Co21U2B6 (Cr23C6 type (tau), Fm-3m, 116 atoms per cell) | lab-measured | conventional cell volume 1183 Å³
BaNbI5O16 (Cc, Z = 4, 293 K, diffraction) | lab-measured | conventional cell volume 1435 Å³
C2S3N2 (Pnma, Z = 4, diffraction) | lab-measured | conventional cell volume 542.4 Å³
V3Pt (Pm-3n, Z = 2, diffraction) | lab-measured | conventional cell volume 111.6 Å³
Tb2Tl (P63/mmc, 6 atoms per cell, diffraction) | lab-measured | conventional cell volume 165.9 Å³
TiO2 (I41/amd, Z = 4, powder X-ray diffraction) | lab-measured | conventional cell volume 135.3 Å³
Tc2As3 (P-1, 20 atoms per cell, diffraction) | lab-measured | conventional cell volume 327.3 Å³
TiCu2In (Fm-3m, 16 atoms per cell, X-ray diffraction) | lab-measured | conventional cell volume 241.6 Å³
Cs2WCl6 (Fm-3m, 36 atoms per cell, 293 K, diffraction) | lab-measured | conventional cell volume 1075 Å³
K2BiI5O15 (Aem2, 92 atoms per cell, 298 K, diffraction) | lab-measured | conventional cell volume 1562 Å³
Zr2Rb(PO4)3 (rhombohedral, R-3c, hexagonal axes, 108 atoms per cell) | lab-measured | conventional cell volume 1583 Å³
PuNi2 (Fd-3m, 24 atoms per cell, X-ray diffraction) | lab-measured | conventional cell volume 364.1 Å³
NaTmS2 (R-3m, hexagonal axes, Z = 3, 293 K, diffraction) | lab-measured | conventional cell volume 262.5 Å³
K2Mo6Se6 (P63/m, 14 atoms per cell) | lab-measured | conventional cell volume 316.4 Å³
PrRu4As12 (filled skutterudite, Im-3, Z = 2) | lab-measured | conventional cell volume 613.3 Å³
CeSi4Ni9 (I4/mcm, Z = 4, diffraction) | lab-measured | conventional cell volume 705 Å³
NdNiB5O10 (P21/c, 68 atoms per cell, diffraction) | lab-measured | conventional cell volume 616.3 Å³
Bi (rhombohedral, R-3m, 6 atoms per cell, 298 K, hexagonal axes) | lab-measured | conventional cell volume 212.3 Å³
PdF2 (Pa-3, 12 atoms per cell, diffraction) | lab-measured | conventional cell volume 151.3 Å³
Ag2HgI4 (β, I-4, Z = 2) | lab-measured | conventional cell volume 505.9 Å³
C5H6 (R-3, hexagonal axes, 132 atoms per cell, 90 K, diffraction) | lab-measured | conventional cell volume 1234 Å³
Na3Ca3GaP4 (P63mc, 22 atoms per cell, 200 K, diffraction) | lab-measured | conventional cell volume 512.8 Å³
NbB2 (C32, P6/mmm, 3 atoms per cell, Nb-rich) | lab-measured | conventional cell volume 27.16 Å³
CeNi5 (Zn5Ca type, P6/mmm, 6 atoms per cell) | lab-measured | conventional cell volume 82.16 Å³